DFT results

With HSE06 + spin-orbit coupling, we obtain for holes in NaSbP2S6 (space group #4) a S at carrier concentration 1e+18 cm⁻³ and T = 900 K of 774 uV/K, a S at carrier concentration 1e+19 cm⁻³ and T = 900 K of 576 uV/K, a S at carrier concentration 1e+20 cm⁻³ and T = 900 K of 379 uV/K and a S at carrier concentration 1e+21 cm⁻³ and T = 900 K of 189 uV/K. With r²SCAN+rVV10, we obtain for AgCdBr3 (space group #11) a CBM effective mass of 0.26 m0. Experimentally, unstrained Al (Fm-3m) has a volume of 16.41 Å³/atom (diffraction). With PET-MAD-S 1.6 (machine-learned potential), we obtain for dhcp Al ((0001) in-plane biaxial strain of +1.5%) an average volume per atom of 16.3 A^3/atom. Calculations on Fr3Fe2Br8 (space group #8) with r²SCAN+U+rVV10 shifted to the HSE06 gap yield a long-wavelength refractive index of 1.80, an electronic contribution to the dielectric constant of 3.25, a 589 nm refractive index of 1.86, a long-wavelength refractive-index anisotropy of 0.027, a Δn(589 nm) of 0.020 and a direct absorption onset at α = 1 μm⁻¹ of 1.28 eV. Calculations on Mg6Ni16As7 (space group #225) with DFT-r2SCAN yield a one-dimensional r.m.s. amplitude of vibration of magnesium atoms at 0 K of 0.058 angstrom, a one-dimensional r.m.s. amplitude of vibration of nickel atoms at 0 K of 0.045 angstrom and a one-dimensional r.m.s. amplitude of vibration of arsenic atoms at 0 K of 0.039 angstrom. With DFT-r2SCAN, we obtain for F_i–Ca_Hf in monoclinic HfO2 (space group #14) (remark: Ca_Hf–F_i can rearrange into a lower defect) a metastable (2−/3−) defect level above the top of the valence band of 1.21 eV. Calculations on a neutral In vacancy (site 1 of 3) in SrPd6In6 (space group C2/m) (26-atom cell) with DFT-HSE06 yield a DOS within ~0.4 eV of EF of 0.372 states/eV per atom. With DFT-PBEsol, we obtain for Sn2As3O10 (space group Cm) a calculated E_gap of 0.00 eV. Calculations on In5AlSb3As3 (space group #156) with DFT-r2SCAN yield a calculated E_gap of 0.00 eV. Calculations on RbLi2YCl6 (space group R-3) (at 2 GPa) with DFT-HSE06 yield a calculated Eg^dir of 6.871 eV. Calculations on holes in Na4TeO5 (space group #2) with r²SCAN + spin-orbit coupling (remark: The holes are so heavy that they may hop rather than move in bands, which the calculation assumes) yield a S at carrier concentration 1e+18 cm⁻³ and T = 600 K of 858 uV/K, a S at carrier concentration 1e+19 cm⁻³ and T = 600 K of 659 uV/K, a S at carrier concentration 1e+20 cm⁻³ and T = 600 K of 461 uV/K and a S at carrier concentration 1e+21 cm⁻³ and T = 600 K of 262 uV/K. With DFT-PBEsol, we obtain for Sr2Ir2AlSi (space group P4mm) a lowest zone-centre optic mode frequency (negative when imaginary) of 105.6 cm⁻¹. Calculations on Sc5AsP4 (space group I4/m) with DFT-r2SCAN yield a band center ε_3p − EF of occupied P states of -2.60 eV. With HSE06+D3, we obtain for Mg5SeS4 (space group #12) a magnetic moment per atom of 0.00 μB/atom. Calculations on Ag2GeSSe2 (space group #36) ((001) in-plane biaxial strain of -2.4%) with DFT-PBEsol yield an average volume per atom of 23.0 A^3/atom. Calculations on AgMg2AlTe4 (space group #82) with DFT-HSE06 yield a calculated E_gap of 2.51 eV. Calculations on Pd3Sn2Ge (space group #11) with DFT-r2SCAN yield an imaginary part of the interband dielectric function at 0.5 eV of 73, an imaginary part of the interband dielectric function at 0.75 eV of 57, an imaginary part of the interband dielectric function at 1 eV of 41, an imaginary part of the interband dielectric function at 1.25 eV of 35, an imaginary part of the interband dielectric function at 1.5 eV of 30 and an imaginary part of the interband dielectric function at 2 eV of 25. Calculations on a Fd-3m MgSc2S4(100)/Fm-3m LaN(100) stack with r²SCAN+rVV10 yield an ideal work of separation of 0.898 J m-2, a shortest film–substrate distance of 1.94 angstrom and an interface dipole (ID) of 2.19 eV. Calculations on TlPb2NpBr8 (space group P2/m) with r²SCAN+rVV10 yield an electron density-of-states effective mass of 5.9 m0, an effective density of states in the conduction band at 300 K of 3.6e+20 per cm³, a splitting between the lowest CB and the next like-spin CB of 0.07 eV, an E_CBM(opposite spin) − E_CBM of 0.21 eV, an effective mass of holes of 13 m0 and a density of states effective mass of holes of 8.6 m0. With DFT-r2SCAN, we obtain for Ca2P2O7·2H2O (space group P-1) (at 300 K) a frequency ω at which the normalized cumulative κL of 100 nm grains reaches 50% of 64 cm⁻¹ and a frequency ω at which the normalized cumulative κL of 100 nm grains reaches 90% of 185 cm⁻¹. With DFT-r2SCAN, we obtain for Ba5Ge2As (space group I4/mcm) a Bader partial charge averaged over Ba sites of 1.09 e, a Bader partial charge averaged over Ge sites of -1.66 e and a Bader partial charge averaged over As sites of -1.96 e. Calculations on VGaF6 (space group #148) ((0001) in-plane biaxial strain of +2.25%) with DFT-PBEsol yield a lowest zone-centre optic mode frequency (negative when imaginary) of 101.8 cm⁻¹. With r²SCAN+U shifted to the HSE06 gap, we obtain for AgFe(SeO3)2 (space group #33) a direct absorption onset at α = 1 μm⁻¹ of 3.10 eV, a calculated optical absorption onset relative to Eg of 0.02 eV, a direct absorption onset at α = 10 μm⁻¹ of 3.75 eV, a linear absorption coefficient (direct transitions, 589 nm) of 0.00 per μm and a theoretical maximum power conversion efficiency of a 0.5 μm thick solar cell from direct absorption of 3.4 %. With DFT-r2SCAN, we obtain for W4ReMo3Sn4 (space group #38) a DOS within ~0.4 eV of EF of 0.398 states/eV per atom. Calculations on TiCoCuIn (space group #216) with DFT-HSE06 yield a lowest zone-centre optic mode frequency (negative when imaginary) of 99.31 cm⁻¹. Calculations on Nb6Mo5Cu (space group #71) with DFT-r2SCAN yield a Bader partial charge averaged over Nb sites of 0.63 e, a Bader partial charge averaged over Mo sites of -0.61 e and a Bader partial charge averaged over Cu sites of -0.72 e. With r²SCAN with HSE06 band edges, we obtain for an O_i center in rhombohedral LaGaO3 (defect formation energy minimized over growth conditions) (remark: further charges may be stable) an E_form at the VBM (q = 0) of 3.03 eV, an E_form at the VBM (q = -1) of 6.15 eV and an E_form at the VBM (q = -2) of 8.91 eV. With HSE06 + spin-orbit coupling, we obtain for conduction-band electrons in BaYF5 (space group #15) a S at carrier concentration 1e+18 cm⁻³ and T = 600 K of -685 uV/K, a S at carrier concentration 1e+19 cm⁻³ and T = 600 K of -488 uV/K, a S at carrier concentration 1e+20 cm⁻³ and T = 600 K of -303 uV/K and a S at carrier concentration 1e+21 cm⁻³ and T = 600 K of -150 uV/K. With DFT-r2SCAN, we obtain for CaGeN2 (space group R-3m) a mass density of 5.21 g/cc, an energy above the convex hull of competing phases of 317 meV/atom and a cohesive energy per atom of 4.38 eV/atom. Calculations on an As_Se⁰ center in Y8As4PSe3 (space group #166) (relative to the pure elements, supercell of 32 atoms) with DFT (LDA) (remark: doubtful: it includes the strain energy of another functional's geometry) yield a formation energy of 0.64 eV. With DFT-r2SCAN, we obtain for CaLa2Ni2 (space group #65) an E_f of -0.21 eV/atom. With DFT-PBEsol, we obtain for monoclinic Ba2BiTaO6 (remark: without LO-TO splitting) a top zone-centre optical mode of 761 cm⁻¹.